When tetragonal yttrium phosphate is calculated with PBE, the mh* (harmonic average over directions) is 2.826 m₀.
We ran r²SCANh on Na4SiSe4 (No. 218) and found that its enthalpy of formation is -1.2 eV atom⁻¹.
When zinc-blende AlAs (F-43m) (+1.5% uniaxial strain along [110]) is calculated with PBEsol, the ρ is 3.669 g cm⁻³, the nearest-neighbor distance averaged over all atoms is 2.460 Å, the shortest As–X distance (X in the first shell) is 2.460 Å, the longest center-to-vertex distance in the As coordination polyhedron is 2.471 Å and the average lateral strain is -0.390 %. In the lab, unstrained AlAs (cubic, F-43m) shows a density of 3.731 g/cm³ (single crystal).
When Hf2Ta3 (No. 12) is calculated with PET-OMAD-S (machine-learned potential) (remark: without LO-TO splitting), the highest-frequency Γ mode without LO–TO splitting is 136 1/cm.
When rock salt potassium fluoride (+1% (001) biaxial strain) is calculated with PBE0@PBE, the computed minimum direct band gap is 9.099 eV. In the lab, unstrained KF (rock-salt, Fm-3m) shows a band gap of 11.0 eV (approximate).
When RbHf2AsS3 (No. 8) is calculated with r²SCAN with spin-orbit coupling, the r2SCAN Rashba coefficient αR at the valence band maximum is 0.78 eV Å and the valence-band-edge valley splitting calculated with r²SCAN is 0.000 meV.
We ran HSE06 on BaPtC2 (No. 129) and found that its computed direct band gap is 1.39 eV.
When AlB2-type MgB2 (P6/mmm) (-2.4% biaxial strain in the (11-20) plane, other dimensions held) is calculated with r2SCAN, the lowest zone-center optical phonon frequency (negative if imaginary) is 366.3 1/cm, the electron-phonon coupling strength λ is 0.619 and the mean free path of electrons at 300 K is 21.81 nm. Measurements on unstrained MgB2 (P6/mmm) find an electron–phonon coupling constant of 0.9 (by McMillan's formula, from measured Tc and average phonon energy, mu* = 0.1 assumed).
We ran HSE06@PBE on the wurtzite zinc selenide (10-10) surface (No. 186) (d_slab = 13.8 Å) and found that its surface electron affinity is 3.7 eV. When ZnSe (F-43m) is measured, the surface electron affinity is 4.09 eV (300 K).
When CoCrO(PO4) (No. 15) is calculated with r²SCAN+U, the ρ is 4.26 g cm⁻³.
We ran HSE06@PBE on layered LiRhO2 and found that its computed minimum direct band gap is 3.295 eV.
When CsAgS (No. 63) is calculated with r²SCAN+rVV10, the orientation-averaged dn/dp is 44.98 10⁻³ per GPa, the stress-optical constant C_max is 29.5 per TPa, the maximum acousto-optical figure of merit n⁶p²/(ρv³) for longitudinal sound waves is 86.13 10⁻¹⁵ s³/kg and the maximum n⁷p²/(ρv) for Brillouin scattering is 814.8 10⁻⁹ m² s/kg.
We ran r2SCAN on Pt2CuB (No. 160) and found that its enthalpy of formation is -0.1 eV atom⁻¹.
We ran r²SCAN+D4 on PtTa2Se6 (C2/m) and found that its spin polarization of the current (negative for minority spin) is 0.0 %, its rms Fermi velocity is 4.93 10⁵ m/s, its smallest principal value of the plasma frequency tensor is 0.27 eV, its largest plasma energy ħω_p along any direction is 3.41 eV, its ρ × λ is 61.9 10⁻¹⁶ Ω m² and its resistivity × electron MFP, best axis is 22.7 10⁻¹⁶ Ω m².
We ran SevenNet-0 (machine-learned potential) on K4ZnAs2 (No. 166) (under 1.5 GPa) and found that its atomic volume is 34 Å^3/atom. In experiments on K4ZnAs2 (R-3m) at ambient pressure, the volume is 36.67 Å³/atom (293 K, diffraction).
When platinum(II) iodide (No. 58) is calculated with HSE06, the computed direct band gap is 2.39 eV.
We ran r2SCAN on Ba2ThSb4 (No. 166) and found that its atomic volume is 38 Å^3/atom.
When Cs2CoMn2S4 (No. 122) is calculated with r2SCAN (remark: the magnetic order is undecided), the net magnetization is 0.8 μB per atom.
When TiHfCP (No. 123) is calculated with r2SCAN (remark: without LO-TO splitting), the highest-frequency Γ mode without LO–TO splitting is 518 1/cm.
When LiMo2Te4F (No. 194) is calculated with r²SCAN+rVV10, the net magnetization is 0.0 μB per atom.
We ran r²SCAN+D4 on AgNbSe2 (No. 194) and found that its ρ is 6.92 g cm⁻³ and its density of states at the Fermi energy is 0.159 per eV per atom.
When Li2MgZn (No. 225) is calculated with isotropic Eliashberg theory in PBEsol, the superconducting Tc within the isotropic approximation to Eliashberg theory is 0.9 K.
When Sm4Fe3TiO12 (No. 2) is calculated with r²SCAN+U, the ρ is 7.09 g cm⁻³ and the energy relative to competing phases is 1 meV/atom.
We ran PBE on Ti3Pt3Al2 (No. 193) and found that its ρ is 10.11 g cm⁻³, its energy relative to competing phases is 42 meV/atom, its E_coh per atom is 5.79 eV atom⁻¹ and its density of states at the Fermi energy is 0.56 per eV per atom.